crystal  space group  system  expt.  functional  remark  ΔE_f [eV per atom]
tetragonal rubidium auride  #137  -  -  DFT-r2SCAN  -  -0.31
tetragonal Li2InPb2  #139  -  -  DFT-r2SCAN  -  -0.22
monoclinic ScAu4  #15  -  ScAu4 (I4/m): formation enthalpy = -286.5 kJ/mol (high-temperature direct synthesis calorimetry)  DFT-r2SCAN  -  -0.53
Ti5C2N3  C2/m  -  -  DFT-PBEsol  -  -1.58
tetragonal ordered PtTe0.25S0.75  #121  -  -  DFT-PBEsol  -  -0.30
orthorhombic KBaInSb2  #46  -  -  DFT-HSE06  -  -0.74
orthorhombic Ta2VPN  #63  -  -  DFT-r2SCAN  -  -0.97
orthorhombic K2Mn4GeSe3  #38  -  -  r²SCAN+rVV10  -  -0.81
hexagonal CsScO2  #194  -  -  r²SCAN+rVV10  -  -2.89
orthorhombic SrPtAl  #62  -  -  DFT-r2SCAN  -  -0.89
tetragonal CeIrCuGe2  #129  -  -  DFT-PBE  -  -0.63
trigonal CaHf2N3  #164  -  -  r²SCAN+rVV10  -  -1.94
hexagonal LaAuGa  #194  spin-paired calculation  -  DFT-r2SCAN  -  -0.88
tetragonal Tl2LuYTe4  #121  -  -  HSEsol  -  -0.96
orthorhombic CdSnI4  #51  -  -  optB86b-vdW  -  -0.50
cubic perovskite MgRbF3  Pm-3m  -  -  DFT-PBEsol  doubtful: it includes the strain energy of another functional's geometry  -3.42
monoclinic Ba2Bi2O2Te3  #12  -  -  r²SCAN+rVV10  -  -1.58
orthorhombic KBaGe3Te  #63  -  -  r²SCAN+rVV10  -  -0.66
LiAgIn2Te4  I-4  -  -  DFT-PBEsol  -  -0.40
tetragonal monobasic potassium phosphate  -  -  formation enthalpy = -1568 kJ/mol, or -2.031 eV/atom (298 K)  DFT-r2SCAN  -  -1.95
CuAlSi2As4  Pc  -  -  DFT-r2SCAN  -  -0.22
orthorhombic BeB2C2  #26  -  -  DFT-r2SCAN  -  -0.14
orthorhombic MgCuAs  #62  -  -  DFT-r2SCAN  -  -0.43
TiSnSb  Fddd  -  -  DFT-r2SCAN  -  -0.29
monoclinic Li4GeO3(O2)  #6  -  -  DFT-r2SCAN  -  -1.82
monoclinic CaHgOCl2  #11  -  -  r²SCAN+rVV10  -  -1.89
hexagonal HfMo3N4  #187  -  -  DFT (LDA)  -  -0.95
triclinic Ga2SiO5  #2  -  -  DFT-r2SCAN  -  -2.41
rhombohedral TiSiC2  #160  -  -  DFT-PBEsol  -  -0.09
Li2TeCl6  P-31m  -  -  DFT-r2SCAN  -  -1.27
PaO  Pm-3m  -  -  DFT-r2SCAN  -  -2.51
CuSbTe2  P63mc  -  -  DFT-HSE06  -  -0.13